Computed values

According to DFT (r2SCAN), Ba2SnS3F2 in #62 (window: 120 400) has a strongest Raman line between 120 and 400 cm⁻¹ of 282 cm⁻¹, a scattering efficiency of the strongest Raman line between 120 and 400 cm⁻¹ of 474.3 10⁻⁹ per cm and steradian, a scattering efficiency of all the Raman lines between 120 and 400 cm⁻¹, longitudinal ones aside of 1325.8 10⁻⁹ per cm and steradian, a share of the strongest Raman line between 120 and 400 cm⁻¹ in the spectrum's area of 33 % and a highest vibration at Γ, without the longitudinal shift of 420 cm⁻¹.
According to r2SCAN+rVV10, SrGa2Br5Cl in #19 (window: 120 400) has a strongest Raman line between 120 and 400 cm⁻¹ of 180 cm⁻¹, a scattering efficiency of the strongest Raman line between 120 and 400 cm⁻¹ of 446.8 10⁻⁹ per cm and steradian, a scattering efficiency of all the Raman lines between 120 and 400 cm⁻¹, longitudinal ones aside of 891.3 10⁻⁹ per cm and steradian, a share of the strongest Raman line between 120 and 400 cm⁻¹ in the spectrum's area of 35 % and a highest vibration at Γ, without the longitudinal shift of 333 cm⁻¹.
At the DFT (r2SCAN) level, tin fluoride (SnF3) in #148 (remark: with a line 88% as strong at 153 cm⁻¹) shows a strongest Raman line between 120 and 400 cm⁻¹ of 239 cm⁻¹.
According to DFT (PBEsol), hexagonal lithium iodide (window: 120 400) has a strongest Raman line between 120 and 400 cm⁻¹ of 263 cm⁻¹, a scattering efficiency of the strongest Raman line between 120 and 400 cm⁻¹ of 16.2 10⁻⁹ per cm and steradian, a scattering efficiency of all the Raman lines between 120 and 400 cm⁻¹, longitudinal ones aside of 35.5 10⁻⁹ per cm and steradian, a share of the strongest Raman line between 120 and 400 cm⁻¹ in the area of all above 50 cm⁻¹, longitudinal ones aside of 46 % and a highest vibration at Γ, without the longitudinal shift of 307 cm⁻¹. In experiments on LiI (Fm-3m), the highest zone-centre phonon is 144 cm⁻¹ (film, far-infrared transmission).